DFT results

| Formula | Symmetry | Case | Method | Result | lab value |
|---|---|---|---|---|---|
| ZnCu | P6$_3$/mmc, no. 194 | - | r²SCAN | electron-phonon resistivity at 300 K 4 μΩ·cm | ZnCu (Pm-3m): resistivity 5 μΩ cm |
| TlOBr | C2/m | - | r2SCAN+rVV10 | magnetic moment per atom 0.0 Bohr magnetons per atom | - |
| K$_8$Ni$_2$Mo$_3$O$_{16}$ | P1, no. 1 | - | r2SCAN+U | ρ$_{calc}$ 2.90 g cm⁻³; E$_{compound}$ − E$_{competing}$ phases 38 meV per atom | - |
| BiThN | P4/nmm | - | r2SCAN+rVV10, from the optical spectrum | free-carrier plasma frequency ω$_p$ 6.24 eV | - |
| Chevrel phase CaMo$_6$S$_8$ | - | - | r²SCAN | redness minus yellowness (a* − b*) -9 | - |
| Zr$_2$Ga$_3$ | Fdd2, no. 43 | - | r²SCAN | ΔH$_f$ -0.7 eV atom⁻¹ | - |
| Zr$_2$AsN | P6$_3$/mmc, no. 194 | - | phonons alone in PBEsol, at 300 K | electron mean free path at 300 K 17.2 nm | - |
| KB2O3F | P321 | - | r²SCAN | ρ$_{calc}$ 2.64 g cm⁻³; E$_{compound}$ − E$_{competing}$ phases 15 meV per atom; atomisation energy per atom 5.95 eV atom⁻¹ | - |
| antiperovskite Ca$_3$NSb | - | -1.6% [001] uniaxial strain | HSE06 | computed bandgap energy 1.0 eV | - |
| YZr$_5$C$_2$N | P3m1, no. 156 | - | rev-vdW-DF2 | computed bandgap energy 0.0 eV | - |
| scandia | C2/m, no. 12 | P = 4 GPa | LDA | computed smallest valence-to-conduction band gap at the same k-point 3.817 eV | Sc2O3 (Ia-3) at ambient pressure: band gap 5.7 eV |
| Sr$_3$Fe$_2$O$_4$Cl$_2$ | I4/mmm, no. 139 | - | r2SCAN+rVV10 | ρ$_{calc}$ 4.74 g cm⁻³; E$_{compound}$ − E$_{competing}$ phases 74 meV per atom; atomisation energy per atom 5.18 eV atom⁻¹ | - |
| lithium thioantimonate | Pmn2$_1$, no. 31 | - | rev-vdW-DF2 | ΔH$_f$ -0.9 eV atom⁻¹ | - |
| low-temperature LaIr$_2$Si$_2$ | - | - | PET-OMAD-S (machine-learned potential) | ΔH$_f$ -1.1 eV atom⁻¹ | - |
| cubic rubidium sulphide | - | - | GGA-PBEsol | average volume per atom 38 Å^3/atom | volume 37.31 Å³/atom (diffraction) |
| Ge$_3$Si | P$\bar{6}$m2, no. 187 | under uniaxial strain of +3% in the [0001] direction, other dimensions fixed | HSEsol | computed smallest valence-to-conduction band gap at the same k-point 1.030 eV | - |
| L12 TiCo$_3$ | Pm$\bar{3}$m, no. 221 | - | GGA-PBEsol | magnetic moment per atom 0.6 Bohr magnetons per atom | - |
| rubidium azide | P4/mmm, no. 123 | under biaxial strain of -1.5% in the (100) plane | r2SCAN+D3(BJ) | computed smallest valence-to-conduction band gap at the same k-point 4.219 eV | - |
| Ti$_6$P$_2$N | C2/m, no. 12 | - | r²SCAN | ρ$_{calc}$ 4.85 g cm⁻³; E$_{compound}$ − E$_{competing}$ phases 22 meV per atom; atomisation energy per atom 5.66 eV atom⁻¹; DOS at the Fermi level 0.69 per eV per atom | - |
| Rb$_2$NaNiF$_6$ | I4/mmm, no. 139 | - | r2SCAN+U | computed minimum vertical gap between the valence and conduction bands 0.98 eV | - |
| Cs$_4$Ni$_3$F$_{12}$ | P2/m, no. 10 | - | r2SCAN+U | computed bandgap energy 1.6 eV | - |
| Pd$_2$InSb | Fm$\bar{3}$m, no. 225 | - | r²SCAN | rms electron velocity at the Fermi level 7.39 10⁵ m/s | - |
| Nb$_2$Mo$_2$O$_{11}$ | C2/m, no. 12 | - | r2SCAN+D4 | average volume per atom 13 Å^3/atom | - |
| Co$_3$Fe$_2$F$_{15}$ | P1, no. 1 | - | r2SCAN+U | ρ$_{calc}$ 3.44 g cm⁻³; E$_{compound}$ − E$_{competing}$ phases 14 meV per atom | - |